First-principles data

Calculations on tondiite (Cu3Mg(OH)6Cl2) with HSE06 yield a computed smallest direct band-gap energy E_g,dir of 3.96 eV.
Calculations on KCuZrS3 (Cmcm) with HSE06 yield a computed smallest direct band-gap energy E_g,dir of 1.54 eV, a calculated density of 3.69 g/cm^3 and a formation energy with respect to competing phases of -64 meV/atom. In the lab, it shows a band gap of 1.4 eV (powder, diffuse reflectance).
Calculations on RbAgCeF6 (P312, #149) with HSE06 yield a computed smallest direct band-gap energy E_g,dir of 3.03 eV, a computed band gap with SOC of 2.86 eV and a computed smallest same-k valence-to-conduction gap with SOC of 2.86 eV.
Calculations on Sr3Ce2HfP6 (C2/m, #12) with HSE06 yield a computed smallest direct band-gap energy E_g,dir of 1.23 eV, a computed band gap with SOC of 0.77 eV and a computed smallest same-k valence-to-conduction gap with SOC of 1.17 eV.
With HSE06, we obtain for TlPuO3 (Fd-3m, #227) a computed smallest direct band-gap energy E_g,dir of 1.59 eV.
With HSE06, we obtain for Tl5Se2Cl (P4/ncc) a computed smallest direct band-gap energy E_g,dir of 0.71 eV, a computed band gap with SOC of 0.56 eV and a computed smallest same-k valence-to-conduction gap with SOC of 0.56 eV.
With HSE06, we obtain for Cu2GaBSe4 (I-4, #82) a computed smallest direct band-gap energy E_g,dir of 2.11 eV and a computed band gap with SOC of 2.04 eV.
With r2SCAN, we obtain for Rb2CO3 (P21/c) a computed smallest direct band-gap energy E_g,dir of 4.16 eV.